Al3BNP3 (Cm, #8), at 4 GPa by SOGGA → atomic volume 14.8 A^3/atom
Rb2SrBeH6 (P21, #4) by r2SCAN → ΔEf -0.41 eV/atom
LaCu9Zn2 (I41/amd) by r2SCAN → ρλ figure of merit along the worst transport axis 17.3 ×10⁻¹⁶ Ω m²
cubic Na2WO4 by r2SCAN+rVV10, corrected for spin-orbit coupling → ΔEf -2.35 eV/atom; vs observed: formation enthalpy -370.2 kcal/mol (298 K)
Ca3Ni2In5 (P4/mbm) by r2SCAN → ρλ figure of merit along the worst transport axis 30.2 ×10⁻¹⁶ Ω m²
Pb2SeBr2 (P-3m1, #164) by HSE06 → theoretical minimum direct band gap 2.00 eV
NbIr (P4/mmm), -0.8% biaxial strain in the (110) plane by PET-OMAD-S (machine-learned potential) (remark: without LO-TO splitting) → highest-frequency Γ mode without LO–TO splitting 209 cm⁻¹
TlCuSe (P4/nmm, #129) by HSE06 → theoretical minimum direct band gap 1.49 eV, theoretical E_gap with SO coupling 0.27 eV, theoretical smallest same-k valence-to-conduction gap with SOC 1.32 eV; vs observed: TlCuSe (P4/nmm): band gap 0.56 eV (polycrystal, doped, Arrhenius fit of Hall carrier density)
Sc3InGaN5 (Imm2, #44) by PBEsol → atomic volume 11.1 A^3/atom
Au3Cu (P4/mmm, #123) by EAM (force field) → minimum optical phonon frequency ω_min at the Γ point (imaginary modes negative) 63.87 cm⁻¹
monoclinic InTaO4(010) on rhombohedral Al2O3(01-12) by r2SCAN+rVV10 → work of separation per unit area 2.40 J/m², closest atomic contact across the interface 1.88 angstrom, dipole potential step across the interface -0.723 eV
Ca3IrN3 (Cmcm, #63), at 600 K by r2SCAN → frequency ω at which the normalized cumulative κL of 100 nm grains reaches 50% 73 cm⁻¹, frequency ω at which the normalized cumulative κL of 100 nm grains reaches 90% 233 cm⁻¹
film of cubic GaP(100) on hexagonal GaN(11-20) by r2SCAN+rVV10 with HSE06 band edges → valence band offset of GaP with respect to GaN 0.871 eV, conduction band offset of GaP with respect to GaN -0.116 eV
CaCuSbTe3 (P21/m, #11) by HSE06 → theoretical minimum direct band gap 1.25 eV, theoretical E_gap with SO coupling 0.95 eV, theoretical smallest same-k valence-to-conduction gap with SOC 1.04 eV
C16H14N2O10 (P-1) by HSE06 → theoretical minimum direct band gap 3.33 eV, theoretical E_gap with SO coupling 3.31 eV
Cd4SSe3 (Pmn21, #31), at 1.5 GPa by Stillinger-Weber (force field) → minimum optical phonon frequency ω_min at the Γ point (imaginary modes negative) 77.31 cm⁻¹